Calculated properties

[HSE06] wurtzite GaP: calculated band gap = 2.22 eV [experiment: GaP (P63mc): band gap = 2.19 eV (nanostructure, film, 10 K, photoluminescence excitation)]
[CAM-B3LYP] orthorhombic GeS [Pnma], on the r2SCAN+rVV10 structure: calculated band gap = 4.30 eV [experiment: band gap = 1.69 eV (orthorhombic layered, 80 K, optical absorption)]
[HSE06] Ca3ZrO5 [I4/mcm, tetragonal]: calculated band gap = 3.97 eV
[r2SCAN] TiSe [Pnma, orthorhombic]: calculated band gap = 0.00 eV
[PBEsol] Sr2Fe2OS2Br2 [I4/mmm, tetragonal]: calculated band gap = 0.00 eV
[HISS+SOC] Hf4S5Te3 [Pm], -0.8% uniaxial strain along [100] (remark: doubtful): calculated band gap = 0.39 eV
[HSE06] CoMnSe4 [P2/m, monoclinic]: calculated band gap = 0.00 eV
[rSCAN] Al6NP4As [P3m1, trigonal], external pressure of 6 GPa: calculated band gap = 0.71 eV
[r2SCAN] Sc4RuCu2Al [R-3m, rhombohedral]: calculated band gap = 0.00 eV
[HSE06] Cd4OS3 [Pmn21, orthorhombic]: calculated band gap = 1.77 eV
[evGW@r2SCAN] ordered In0.5Al0.5Se [Cc, monoclinic]: calculated band gap = 2.28 eV
[HSE06] La2In2Ge2O [I4/mmm], on the lattice of La2Y2Ge2O: calculated band gap = 0.00 eV